Cs3MoO3F3 [R3]; PET-MAD-S 1.6+D3(BJ) (machine-learned potential) (remark: without LO-TO splitting); highest zone-center phonon frequency: 900 cm-1
tetragonal MnRh6Pt [P4/mmm, No. 123]; r2SCAN meta-GGA; formation energy: -0.11 eV/atom
triclinic Bi4V2O11 [P-1, No. 2], neutral v_{O} (site 5 of 6), 34-atom host supercell, chemical potentials taken from the elemental phases; DFT (PBEsol); formation energy: 4.09 eV
monoclinic SrAgO2 [C2/m, No. 12], absolute temperature 300 K; r2SCAN meta-GGA; lattice thermal conductivity (a): 6.5 W/(m K); lattice thermal conductivity (b): 5.1 W/(m K); lattice thermal conductivity (c): 5.0 W/(m K)
orthorhombic La2Mo2O7 [Pnnm, No. 58], neutral V_{O}, lattice site 2a (0 0 0), μ_O at the O-rich limit; r2SCAN+U; change of net moment: 2 μB
tetragonal BaMn2P2 [I4/mmm, No. 139]; r2SCAN+D3; spin moment of Mn: 3.66 μB; vs observed: ordered moment = 4.2 μB (ThCr2Si2-type tetragonal, powder, for Mn, neutron diffraction)
tetragonal Y3Ga12Al [P4/mmm, No. 123]; r2SCAN meta-GGA; unscreened plasma energy of free electrons: 5.41 eV; least unscreened plasma energy over polarisations: 4.20 eV; lowest plasmon: 14.13 eV; plasmonic quality −ε1/ε2 at 633 nm: 0.85; sunlight absorbed by an opaque piece: 22 %; daylight through a 10 nm film: 11 %
tetragonal Co4Al3Ge [P4/mmm, No. 123], under 10 GPa; MS-B86bl; computed band gap: 0.00 eV
LaV2O6(IO3) [Pbcm], Ni on V's site, site 4c at 0.47 0.25 0, in equilibrium with the phases into which the crystal would decompose; r2SCAN with HSE06 band edges; formation energy with Fermi level at valence band top (charge +3): -0.07 eV; formation energy with Fermi level at valence band top (charge +2): 0.00 eV; formation energy with Fermi level at valence band top (charge 0): 2.37 eV; formation energy with Fermi level at valence band top (charge -1): 4.24 eV; formation energy with Fermi level at valence band top (charge -2): 6.14 eV
monoclinic Y2BC [C2/m, No. 12]; r2SCAN+rVV10; nearest neighbours (B–C): 1.50 Å; nearest neighbours (Y–C): 2.35 Å
monoclinic Pb2Nb2O3(SeO3)4 [C2/c, No. 15]; DFT (PBEsol); lattice constant a: 26.695 Å; lattice constant b: 7.027 Å; lattice constant c: 7.661 Å; cell angle β: 93.97 degrees
WSi2/Si (111) metal-semiconductor junction, with segregated Li; r2SCAN meta-GGA; interface energy: 1.53 J/m²
(010) monoclinic Cs2Tl3Cl5 surface [C2/m, No. 12], film 9.1 angstroms in thickness; HSEsol; computed band gap: 4.51 eV
rhombohedral NbBe3 [R-3m, No. 166]; r2SCAN meta-GGA; colour CIELAB (L*): 77; colour CIELAB (a*): 1; colour CIELAB (b*): 0.00; colour CIELAB (C*): 1
Sr2In2O5 (100) [Ima2] on a MgO (100) [Fm-3m] substrate; r2SCAN+rVV10; shortest distance across: 1.99 Å
monoclinic Sn2SeS [P2_1/m, No. 11], absolute temperature 300 K; r2SCAN+rVV10; lattice thermal conductivity: 1.7 W/(m K); isotopically pure lattice thermal conductivity: 1.8 W/(m K); lattice thermal conductivity in 100 nm grains: 1.4 W/(m K); lattice thermal diffusivity: 1.1 mm²/s; isochoric heat capacity: 1.54 MJ/(m³ K); heat capacity weighted anharmonic linewidth percent of frequency: 2.1
orthorhombic BaPd [Pnma, No. 62]; r2SCAN meta-GGA; elastic constant (C44): 19.6 GPa; elastic constant (C55): 13.4 GPa; elastic constant (C66): 15.7 GPa
Nb5Si3 [I4/mcm], at 600 K; r2SCAN meta-GGA (remark: metallic, and in good metals electrons carry most of the heat; by r2SCAN, their part is 29 W/(m K) at 300 K; the lattice part leaves out scattering by electrons, so may be too high); lattice thermal conductivity: 6.2 W/(m K); isotopically pure lattice thermal conductivity: 6.2 W/(m K); lattice thermal conductivity in 100 nm grains: 4.5 W/(m K); lattice thermal diffusivity: 2.5 mm²/s; isochoric heat capacity: 2.51 MJ/(m³ K); heat capacity weighted anharmonic linewidth percent of frequency: 1.4
cristobalite-type BPO4 [I-4], Si on B's site; r2SCAN with HSE06 band edges; transition level above valence band (+1/-1): 6.59 eV; transition level below conduction band (+1/-1): 2.92 eV; transition level above valence band (-1/-2): 8.32 eV; transition level below conduction band (-1/-2): 1.19 eV; transition level above valence band (-2/-3): 9.04 eV; transition level below conduction band (-2/-3): 0.47 eV
rhombohedral Sc3Ti5N8 [R-3m, No. 166]; r2SCAN meta-GGA; bulk modulus: 264 GPa
tetragonal LaAgOS [P4/nmm, No. 129]; evGW@r2SCAN; computed smallest direct gap: 2.741 eV
orthorhombic Ti3Ta2Al3 [Immm, No. 71]; r2SCAN meta-GGA; computed band gap: 0.00 eV
monoclinic ZnPdF4 [C2/c, No. 15]; r2SCAN meta-GGA; volume: 12.3 Å³/atom
Ca3Ag4 [R-3]; r2SCAN meta-GGA; width of hyperbolic range: 0.00 eV; mean interband ε2 from 800 to 2500 nm: 40